DFT results

| Crystal | Space group | Case | Method | Remark | Result | measured |
|---|---|---|---|---|---|---|
| ZrS3 | P21/m, No. 11 | -2.25% uniaxial strain parallel to [001] | SCAN0 | - | calculated smallest direct gap 3.009 eV | unstrained ZrS3 (ZrSe3 type, P21/m): smallest direct gap 2.57 eV (single crystal, E perpendicular to b, optical absorption) |
| KInS2 | Pna21, No. 33 | (100) in-plane biaxial strain of -1% | r²SCAN | - | calculated smallest direct gap 2.651 eV | - |
| Ti2N2O | I4/mmm, No. 139 | lattice parameters set to Zr2N2O values | r²SCAN+rVV10 | - | calculated smallest direct gap 1.394 eV | - |
| Y2C3N6 | C2/m | +2.4% biaxial strain in the (001) plane, other dimensions held | DD-r²SCANH | - | calculated smallest direct gap 4.565 eV | - |
| NaYSeTe | R3m, No. 160 | lattice parameters set to NaBiSeTe values | r²SCAN | - | calculated smallest direct gap 2.725 eV | - |
| LaHI2 | P63/mmc, No. 194 | - | rev-vdW-DF2+SOC | - | calculated smallest direct gap 2.723 eV | - |
| C8H6N2O2Se4 | P-1 | on the lattice of C8H6N2O2S4 | r²SCAN+D3(BJ) | - | calculated smallest direct gap 0.728 eV | - |
| SrPb2N2 | P-3m1 | on the lattice of SrCa2N2 | HSE | - | calculated smallest direct gap 0.711 eV | - |
| SrCaY4O8 | F-43m | -2.4% biaxial strain in the (001) plane, other dimensions held | HSE | - | calculated smallest direct gap 5.970 eV | - |
| Na2Li2SnO4 | C2/m, No. 12 | -1.5% uniaxial strain parallel to [100] | CAM-B3LYP | - | calculated smallest direct gap 6.922 eV | - |
| C14H10N4O4 | P-1, No. 2 | -2.4% uniaxial strain parallel to [100] | r²SCAN+D3(BJ) | - | calculated smallest direct gap 2.787 eV | - |
| ZnSiCl6 | R-3, No. 148 | - | optB88-vdW | - | calculated smallest direct gap 2.373 eV | - |
| Ca2LaTaO6 | C2/m, No. 12 | - | r²SCAN | - | calculated smallest direct gap 4.155 eV | - |
| C7H6N4S | P-1 | at 1 GPa | rVV10 | - | calculated smallest direct gap 1.876 eV | - |
| rhombohedral BaBiO3 | R-3, No. 148 | shear strain of +1.12% between the [1-100] and [0001] directions | LAK | doubtful: the cells may differ in a second way, such as a distortion that only some of them made, so their differences needn't come from the stated change | calculated smallest direct gap 1.390 eV | - |
| ordered CdS0.25Se0.25Te0.5 | R3m, No. 160 | (0001) in-plane biaxial strain of +0.5% | GGA-PBEsol | doubtful: the gap is so narrow that the bands may be crossed or inverted | calculated smallest direct gap 0.060 eV | - |
| AgZnTaO4 | I-4, No. 82 | - | r²SCAN | - | calculated smallest direct gap 2.833 eV | - |
| BaSI | C2/m, No. 12 | (010) face, 9.5 Å thick | HSE | - | calculated smallest direct gap 2.584 eV | - |
| ordered In0.5Al0.5P0.25As0.75 | P3m1, No. 156 | (10-10) in-plane biaxial strain of +2.4% | DD-RSH-CAM | - | calculated smallest direct gap 1.152 eV | - |
| NaAg2ScCl6 | R3 | - | HSE | - | calculated smallest direct gap 4.574 eV | - |
| B2NP | P-4m2, No. 115 | - | DD-RSH-CAM | - | calculated smallest direct gap 2.252 eV | - |
| CaAg2S2 | P-3m1 | - | r²SCAN+rVV10 | - | calculated smallest direct gap 1.241 eV | - |
| sphalerite ZnTe | - | shear strain of +2.25% between the [001] and [110] directions | HSE | - | calculated smallest direct gap 2.152 eV | unstrained ZnTe (F-43m): band gap 2.39 eV (2 K) |
| Ca3WO6 | C2/m, No. 12 | +1.5% uniaxial strain parallel to [100] | HSE | - | calculated smallest direct gap 4.592 eV | - |
| BiGaO3 | Cm, No. 8 | (001) biaxial strain, ε∥ = +2%, ε⊥ = 0 | MGGAC | - | calculated smallest direct gap 3.785 eV | - |
| C5H2BrI2N | P21/c | - | rVV10 | - | calculated smallest direct gap 2.598 eV | - |
| Cs2InCl5 | P4/mmm, No. 123 | - | LDA | - | calculated smallest direct gap 2.975 eV | - |
| Na2AgCl3 | Immm, No. 71 | (001) in-plane biaxial strain of +2% | HSE | - | calculated smallest direct gap 4.430 eV; energy relative to the unstrained cell 2.600 meV/atom; mean in-plane stress, positive in tension 0.917 GPa | - |
| AlInGa2N3As | Cm, No. 8 | - | r²SCAN | - | calculated smallest direct gap 0.483 eV | - |
| Ba3CaPb2O8 | P-3m1 | - | LDA | - | calculated smallest direct gap 1.866 eV | - |
| Li3NbS4 | P-43m, No. 215 | - | LDA | - | calculated smallest direct gap 3.002 eV | - |
| WS2 | - | ultrathin sheet | WC | - | calculated smallest direct gap 1.950 eV | - |